Calculations on PaTcIn (space group C2/m, monoclinic) with r2SCAN yield a density of states at the Fermi level with spin-orbit coupling of 0.56 per eV per atom.
Calculations on SrRhIrSn2 (space group P4/nmm, tetragonal) with r2SCAN yield an E_f of -0.6 eV atom⁻¹.
With r2SCAN, we obtain for La2AuGa3 (space group Fmmm, orthorhombic) a density of states at the Fermi level with spin-orbit coupling of 0.66 per eV per atom.
Calculations on CaAu4Ge (space group Pmma) with HSE06 yield a theoretical bandgap energy of 0.0 eV.
With r2SCAN, we obtain for Co3Rh2Pt2 (space group C2/m, monoclinic) an average Co Bader charge of 0.44 e, an average Rh Bader charge of -0.05 e and an average Pt Bader charge of -0.61 e.
Calculations on diiron silicide (space group P-3m1, trigonal) (uniaxial strain ε = -1.6% along [0001]) with LDA yield a DOS near E_F (about ±0.2 eV) of 0.630 states/eV per atom, a spin polarization near the Fermi level of 37.79 %, a largest local spin magnetic moment μ_spin of 2.396 μB, a magnetocrystalline anisotropy energy E_MCA (positive favors an easy axis) of -0.054 meV atom⁻¹, a volumetric magnetocrystalline anisotropy K_mc (positive for easy axis, negative for easy plane) of -0.863 MJ/m³ and an orbital contribution to the magnetic moment of the most magnetic element of 0.014 μB.
With r2SCAN, we obtain for ScCoPdGa (space group F-43m, cubic) a 3d-projected electron count per Sc site in the occupied bands of 1.9, a normalized first moment of the occupied Sc 3d projected density of states about E_F of -2.42 eV, a 3d-projected electron count per Co site in the occupied bands of 7.8, a normalized first moment of the occupied Co 3d projected density of states about E_F of -2.06 eV, a 4d-projected electron count per Pd site in the occupied bands of 9.2 and a normalized first moment of the occupied Pd 4d projected density of states about E_F of -3.87 eV.
With r2SCAN, we obtain for CaSnS3 (space group Pnma) a m*_DOS (electrons) of 0.99 mₑ, a N_C (300 K) of 2.5e+19 cm⁻³, an energy separation between the two lowest conduction bands of 0.14 eV, a hole effective mass m_h* of 0.86 mₑ, a hole density-of-states effective mass of 2.9 mₑ and an effective density of states in the valence band at 300 K of 1.2e+20 cm⁻³.
Calculations on SrZn2N2 (space group P-3m1, trigonal) with r2SCAN yield a vibrational contribution to the free energy at 50 K of 49 meV atom⁻¹, a vibrational contribution to the free energy at 100 K of 47 meV atom⁻¹, a vibrational contribution to the free energy at 200 K of 34 meV atom⁻¹, a vibrational contribution to the free energy at 298 K of 13 meV atom⁻¹, a vibrational contribution to the free energy at 600 K of -93 meV atom⁻¹ and a vibrational contribution to the free energy at 1000 K of -291 meV atom⁻¹.
With RPA+ on r2SCAN's orbitals, we obtain for Mo_i migration in zinc monoxide (triply positive, unpaired electrons: 3) (remark: In r2SCAN a form with the displaced host atom further from the guest, or the host further rearranged, lies up to 0.2 eV below the lowest compact form; this method missed its lab check) an energy barrier for diffusion within the (0 0 1) plane of 1.24 eV.
With HSE06 + spin-orbit coupling, we obtain for Li4SrP2 (space group R-3m, rhombohedral) a thermopower of the undoped material at 900 K assuming DOS-proportional scattering of -124 μV/K.
With r2SCAN, we obtain for EuRu2GeAs (space group I4mm, tetragonal) a principal EFG component V_zz at the As site of 8.46 ×10²¹ V/m², an As quadrupolar asymmetry parameter η_Q of 0.00, a magnitude of the As quadrupole coupling constant of 63.6 MHz and a highest-frequency As NQR line of 31.8 MHz.
Calculations on recoil-free γ-ray resonance absorption by antimony-121 in LiSrAlSb2 (space group P3m1, trigonal) with r2SCAN+rVV10 yield an average isomer shift relative to InSb of 1.35 mm/s.
With r2SCAN, we obtain for Co3Al4 (space group R-3m, rhombohedral) an imaginary part of the interband dielectric function at 0.5 eV of 95, an imaginary part of the interband dielectric function at 0.75 eV of 49, an imaginary part of the interband dielectric function at 1 eV of 30, an imaginary part of the interband dielectric function at 1.25 eV of 22, an imaginary part of the interband dielectric function at 1.5 eV of 19 and an imaginary part of the interband dielectric function at 2 eV of 14.
Calculations on ZrO2 (210) [Pca2_1] covered by ZnO (11-20) [P6_3mc] with r2SCAN+rVV10 yield a work of separation of 1.50 J/m^2, a shortest interatomic distance across the interface of 1.96 angstrom and an interfacial dipole shift of 0.28 eV.
With HSE06, we obtain for the point defect F_Se in AgAlTeSe (space group I2_12_12_1, orthorhombic) a (+/−) transition level above the valence band of 1.49 eV and a (+/−) transition level below the conduction band of 0.58 eV.
Calculations on EuZn2 (space group Imma, orthorhombic) with r2SCAN yield a worst-axis resistivity scaling figure of merit ρ_0 × λ of 26.1 ×10⁻¹⁶ Ω m².
With PET-OMat-S (machine-learned potential), we obtain for Ba2Sr2Hg3Ga (space group Pmm2, orthorhombic) (1/1 superlattice) a volume of 36 Å³ per atom.
With r2SCAN, we obtain for Ag3SF2 (space group Immm, orthorhombic) an elastic tensor component C44 of 3.9 GPa, an elastic tensor component C55 of 10.2 GPa and an elastic tensor component C66 of 4.7 GPa.
Calculations on SrMg3Pd2 (space group P6/mmm, hexagonal) with r2SCAN yield an absorption cross section per particle volume (C_abs/V) for a small sphere immersed in water, 400 to 700 nm of 40 μm²/μm³ and an absorption cross section per particle volume (C_abs/V) for a small sphere immersed in water, 700 to 1350 nm of 3.5 μm²/μm³.
With SevenNet-l3i5 (machine-learned potential), we obtain for Mo2B3 (space group Imm2, orthorhombic) a minimum optical phonon frequency ω_min at the Γ point (imaginary modes negative) of 150.9 cm-1.
With r2SCAN+rVV10, we obtain for VTc2O9 (space group Cmc2_1, orthorhombic) an E_f of -1.7 eV atom⁻¹.
With r2SCAN, we obtain for Ag2MgSiS4 (space group I-42m, tetragonal) (at T = 300 K) a κ_ph of 1.2 W m-1 K-1, a monoisotopic lattice thermal conductivity of 1.2 W m-1 K-1, a lattice thermal conductivity at a grain size of 100 nm of 0.99 W m-1 K-1, a phonon thermal diffusivity of 0.70 mm²/s, a ρc_v of 1.69 MJ/(m³ K) and a heat-capacity-weighted anharmonic phonon linewidth as a percentage of frequency of 5.2.
With PBEsol+DMFT at 600 K with a fixed double counting, we obtain for Fe8Sn (space group R-3, rhombohedral) (double counting: fixed, bands: pbesol, kelvin: 600) a relative DMFT spectral weight of the magnetic ions at the poorer gap edge (taken as 0 for no gap or a gap set by a wide band) of 0.00 % and an average long-lived magnetic moment of the Fe atoms from DMFT of 1.94 μB.
Calculations on CrCoIr6 (space group P4/mmm, tetragonal) with r2SCAN yield a shortest Co–Ir distance of 2.68 angstrom, a minimum Ir–Ir interatomic distance of 2.68 angstrom and a shortest Cr–Ir distance of 2.69 angstrom.
Calculations on dimagnesium silicate (space group I-42d, tetragonal) with r2SCAN yield a shear modulus G of 40.3 GPa, an elastic modulus of 98.7 GPa, a Poisson's coefficient ν of 0.22, a D_calc of 3.02 g/cc, a modulus of hydrostatic compression of 54.4 GPa and a universal anisotropy index A^U of 1.3. When Mg2SiO4 (Pnma) is measured, the Poisson's ratio is 0.242 (296 K, quoted from Chung). When Mg2SiO4 (forsterite, Pnma) is measured, the density is 3.22 g/cm³ (specific gravity). When Mg2SiO4 (olivine, Pnma) is measured, the bulk modulus is 130 GPa (Voigt-Reuss-Hill average). When Mg2SiO4 (orthorhombic, Pnma) is measured, the Young's modulus is 201 GPa (polycrystal, 293 K, isotropic average from single-crystal data). When Mg2SiO4 (α (olivine), Pnma) is measured, the shear modulus is 81 GPa (300 K).
With PBEsol, we obtain for BaSrGe2Se4 (space group P2/m, monoclinic) a bulk elastic modulus of 52 GPa.
With LDA, we obtain for CuScCl4 (space group I-4, tetragonal) a volume of 23 Å³ per atom.
Calculations on K3LuBi2O8 (space group P-3m1, trigonal) with SevenNet-0 (machine-learned potential) yield a minimum optical phonon frequency ω_min at the Γ point (imaginary modes negative) of -84.04 cm-1.
With PBEsol, we obtain for the (100) face of Ru5Ir4 (space group I4/mmm, tetragonal) (thickness t = 16.1 Å) a DOS near E_F (about ±0.2 eV) of 1.109 states/eV per atom.
Calculations on Mg2UO2(PO4)2 (space group C2/m, monoclinic) with r2SCAN yield a 2p-projected electron count per O site in the occupied bands of 4.9 and an O 2p-band center vs. VBM (occupied states) of -2.61 eV.
Calculations on cubic double perovskite Sr2YIrO6 with r2SCAN yield a density of states at the Fermi level with spin-orbit coupling of 0.22 per eV per atom.